DFT results

[r²SCAN+D3(BJ)] Zr2Pt2Se5Te3 (space group P3m1), -1.2% biaxial strain parallel to (0001): computed Eg = 0.00 eV
[PBEsol+U] BeCdZn2Te4 (space group R3m): computed Eg = 1.25 eV
[vdW-DF-cx] Na2LuS2 (space group P-3m1): computed Eg = 0.00 eV
[HSE] Sc2Ni2BiSb (space group Pm): computed Eg = 0.32 eV
[HSE] K3PmEr2Te6 (space group C2/m) (remark: 4f levels left out): computed Eg = 1.91 eV
[r²SCAN] La2Fe2Al2C (space group C2/m), +1.6% biaxial strain parallel to (001): computed Eg = 0.00 eV
[HSE] wolframite indium tantalate: computed Eg = 5.34 eV
[DFT-LDA] strontium oxide (space group P6_3/mmc), +1% biaxial strain parallel to (11-20): computed Eg = 2.99 eV; vs expt.: unstrained SrO (Fm-3m): band gap = 5.8 eV
[HSE12] Cu3AsS4 (space group P-43m) (remark: doubtful): computed Eg = 0.82 eV; vs expt.: Cu3AsS4 (Pmn21): band gap = 1.24 eV
[r²SCAN] Ti6NiC4 (space group Cmcm): computed Eg = 0.00 eV
[HSE] Mo5Ir (space group Cmmm): computed Eg = 0.00 eV
[optB86b-vdW] LaSbTe (space group P2_1/m): computed Eg = 0.00 eV
[HSE] potassium hexafluorostannate (space group P4_2/mnm): computed Eg = 7.85 eV
[HSE] Li2SnN2 (space group P-3m1): computed Eg = 3.33 eV
[TASK] FeSi-type RuGe, uniaxially strained by +0.75% along [001] (remark: doubtful: the gap is so narrow that the bands may be crossed or inverted): computed Eg = 0.14 eV; vs expt.: unstrained RuGe (B20 cubic, P213): band gap = 0.15 eV (ceramic, electrical resistivity)
[r²SCANh] zincblende indium phosphide (space group F-43m): computed Eg = 1.52 eV; vs expt.: band gap = 1.35 eV (300 K)
[r²SCAN] CaPdO(AsO4) (space group P-1): computed Eg = 0.15 eV
[HSE] Ba2IrZnO6 (space group Fm-3m), +1% biaxial strain in the (001) plane (remark: not the ground state): computed Eg = 1.54 eV
[HSE] P2Se (space group Pm): computed Eg = 1.41 eV
[GW (G₀W₀@r²SCAN)] post-perovskite MgGeO3 (space group Cmcm): computed Eg = 5.61 eV; vs expt.: MgGeO3 (Pbca): optical gap = 5.68 eV (polycrystal, 295 K, diffuse reflectance)
[HSE] La3In2 (space group Immm), -3.6% biaxial strain in the (010) plane, other dimensions held: computed Eg = 0.00 eV
[r²SCAN] ScMoFe4 (space group F-43m): computed Eg = 0.00 eV
[HSE] SiO2 (space group P-1): computed Eg = 7.63 eV; vs expt.: SiO2 (phase not stated): band gap = 8.6 eV (bulk)
[GGA-PBEsol] Zn3PbTe4 (space group Pm-3m): computed Eg = 0.00 eV